Calculated properties

- zinc-blende AlP (F-43m), +2% uniaxial strain along [001]: GLLB-SC mean electron effective mass 0.34 electron masses
- EuPO₄ (I4₁/amd, #141): r2SCAN calculated least direct gap 0.38 eV
- NbI2Cl3 (P21): r2SCAN+rVV10 net magnetic moment 0.0 μB per atom
- Ge3Si (P-4m2), +3% uniaxial strain along [001]: HSE06 calculated band gap 0.8 eV
- Pt₄Al₅Si₃ (P4̄3m, #215): r2SCAN width of the clear window above the lowest plasmon 0.00 eV, width of the hyperbolic range of photon energy 0.00 eV, chroma C* 58, lightness L* 85, redness a* 3, yellowness b* 58
- La₂CeO₅ (P2₁/m, #11): a learned potential, on a structure that the potential relaxed and DFT didn't volume by a learned potential, on a structure that it relaxed and DFT didn't 15.51 Å³ per atom, formation energy by a learned potential, on a structure that it relaxed and DFT didn't -3.724 eV per atom, energy above rivals by a learned potential, on a structure that it relaxed and DFT didn't 52 meV per atom
- KBaGeP₂ (Fmmm, #69), gap: HSE06, wavelength: 589, thickness: 50: r2SCAN with independent particles and HSE06's gap, where absorption reaches 1 per μm (remark: by direct transitions alone, 0.15 eV above the indirect gap) photon energy at which absorption reaches 1 per μm 1.20 eV
- LaAuGe (P63mc): PBE volume 24 Å³ per atom [observed: volume 23.45 Å³/atom (diffraction)]
- VMoCo2B6 (Amm2): PBE formation energy -0.5 eV per atom
- Cs₂AgAu (R3̄m, #166): PBE net magnetic moment 0.0 μB per atom
- ZnSiN₂ (R3m, #160), biaxial ε_∥ = +0.75%, (0001) plane: SevenNet-l3i5+D3(BJ) (machine-learned potential) volume 11 Å³ per atom
- Ti2HfCN2 (I4/mmm): r2SCAN (remark: without LO-TO splitting) highest zone-center phonon frequency 636 cm⁻¹
- Sr₂PbO₄ (Pbam, #55): DD-r2SCANH with spin-orbit coupling calculated band gap 3.5 eV [observed: band gap 1.75 eV (orthorhombic Pbam, powder, 300 K, UV-Vis diffuse reflectance)]
- Ti₃Mo₃C₄Si₂ (P3m1, #156), biaxial ε_∥ = -0.8%, (0001) plane: TPSS calculated band gap 0.0 eV
- SiH (P3̄m1, #164), free-standing 2D crystal, N = 5 layers: r2SCAN+D3(BJ) cleavage energy 0.2 J/m²
- Ag₂YBiS₄ (R3̄m, #166): HSE06 calculated band gap 1.5 eV
- CsGaBr₃ (R3̄m, #166): rev-vdW-DF2 density 3.83 g/cm³
- P2TeO7 (P1): r2SCAN density 3.75 g/cm³, energy above competing phases 28 meV/atom, cohesive energy 4.76 eV/atom
- Yb₂FeAl₃ (R3̄m, #166): r2SCAN density 7.02 g/cm³, energy above competing phases 5 meV/atom, cohesive energy 3.62 eV/atom, states at Fermi level 0.78 per eV per atom
- zinc-blende GaAs (F4̄3m, #216), biaxial ε_∥ = +4.5%, (001) plane: GFN1-xTB (tight binding) volume 25 Å³ per atom [observed: unstrained GaAs (F-43m): volume 22.59 Å³/atom (diffraction)]
- cubic WO₃, constrained to the ReO₃ lattice: PBE (remark: without LO-TO splitting) highest zone-center phonon frequency 613 cm⁻¹
- Cs₃PO₄ (Imm2, #44): PBEsol volume 22 Å³ per atom
- La2GeCl2 (C2/m): r2SCAN+rVV10 formation energy -1.9 eV per atom
- CdAl₂S₄ (I4̄2m, #121): r2SCAN formation energy -1.1 eV per atom